ScYN2 in P-4m2 (in the unit cell of YGaN2) was studied in PET-OMat-S+D3(BJ) (machine-learned potential), where its bulk modulus equals 168 GPa.

Ti2WN3 in P-62m was studied in r²SCAN, where its bulk modulus equals 318 GPa.

Within PET-OMAD-S (machine-learned potential), fcc Ag (pressurized to 3 GPa) is found to have a bulk modulus of 134 GPa. In the lab, Ag (Fm-3m) at ambient pressure shows a bulk modulus of 103.8 GPa (300 K, adiabatic).

HfNbC2 in P4/mmm was studied in PET-OMat-S (machine-learned potential), where its bulk modulus equals 258 GPa.

Within PET-OMAD-S (machine-learned potential), Hf in Fm-3m is found to have a bulk modulus of 110 GPa. In experiments on Hf (hcp, P63/mmc), the bulk modulus is 109 GPa.

Within PET-OMAD-S (machine-learned potential), TaTiC2 in P4/mmm is found to have a bulk modulus of 271 GPa.

SiGe in Cm was studied in GFN1-xTB (tight binding), where its bulk modulus equals 77 GPa.

ScAlN2 in R-3m was studied in LDA, where its bulk modulus equals 247 GPa.

Within PET-OMat-S (machine-learned potential), Ga2Ni2Lu in I4/mmm is found to have a bulk modulus of 111 GPa.

Within SevenNet-0 (machine-learned potential), BiInAu in P4/nmm is found to have a bulk modulus of 49 GPa.

Within PBEsol, cubic BaCl2 in Fm-3m is found to have a bulk modulus of 34 GPa. Experimentally, BaCl2 (Pnma) has a bulk modulus of 47.2 GPa.

Within PET-MAD-S 1.6 (machine-learned potential), AuCuSn2 in R-3 is found to have a bulk modulus of 82 GPa.

BiNb6Sb in Pm-3 was studied in r²SCAN, where its bulk modulus equals 174 GPa.

LaPb3Te4 in Pm-3m was studied in PET-OMAD-S (machine-learned potential), where its bulk modulus equals 46 GPa.

TiZr7O16 in P1 was studied in r²SCAN, where its bulk modulus equals 195 GPa.

Within PBEsol, Ti3TaC4 in Pm-3m is found to have a bulk modulus of 289 GPa.

Within PBEsol, CuLi in P4/mmm is found to have a bulk modulus of 61 GPa.

Nb4Al2CN in P-3m1 was studied in PET-MAD-S 1.6 (machine-learned potential), where its bulk modulus equals 179 GPa.

Within PBE, ScS in P63/mmc is found to have a bulk modulus of 100 GPa.

Al3RbTeO8 in R-3m was studied in r2SCAN+rVV10, where its bulk modulus equals 59 GPa.

Ru4ScZr3 in Im-3m was studied in PET-OMAD-S (machine-learned potential), where its bulk modulus equals 174 GPa.

Within r²SCAN, Zr2Ho2O7 in Fd-3m is found to have a bulk modulus of 182 GPa.

Within r²SCAN, NbSc2YN4 in I4/mmm is found to have a bulk modulus of 227 GPa.

AlInScN3 in P3m1 was studied in PET-OMAD-S (machine-learned potential), where its bulk modulus equals 209 GPa.